Simulation summary

Compound; Space group; Case; observed; Method; Mean atomic volume at 300 K by SCPH with a machine-learned force field (MLFF) [A^3/atom]; S_vib (300 K, SCPH, MLIP) [J/(mol K)]
F6MnTl2; #216; temperature: 300; -; PET-OMat, anharmonic (SCPH), at 300 K (on a structure that the potential relaxed and DFT didn't); 18.33; 319.5
AgBiS2; Fd-3m; temperature: 300; "AgBiS2 (P-3m1): volume 22.79 Å³/atom (diffraction); AgBiS2 (phase not stated): standard entropy 166.3 J/(mol K) (298 K, EMF)"; PET-OMAD, anharmonic (SCPH), at 300 K (on a structure that the potential relaxed and DFT didn't); 21.73; 168.0
CsCu3S2; #164; temperature: 300; -; PET-MAD, anharmonic (SCPH), at 300 K, on a structure that the potential relaxed and DFT didn't; 27.87; 241.8
AcCl6Lu; #174; temperature: 300; -; PET-OMat, anharmonic (SCPH), at 300 K (on a structure that the potential relaxed and DFT didn't); 26.96; 298.4
AcLaO2Te; #63; temperature: 300; -; PET-MAD, anharmonic (SCPH), at 300 K, on a structure that the potential relaxed and DFT didn't; 23.62; 165.5
chalcopyrite As2BeSn; -; temperature: 300; -; PET-MAD, anharmonic (SCPH), at 300 K, on a structure that the potential relaxed and DFT didn't; 22.45; 115.2
BaMgSi; #129; temperature: 300; volume 27.88 Å³/atom (diffraction); PET-OMAD, anharmonic (SCPH), at 300 K, on a structure that the potential relaxed and DFT didn't; 27.78; 104.7
AlO4W; #12; temperature: 300; volume 9.78 Å³/atom (diffraction); PET-MAD, anharmonic (SCPH), at 300 K, on a structure that the potential relaxed and DFT didn't; 9.98; 82.8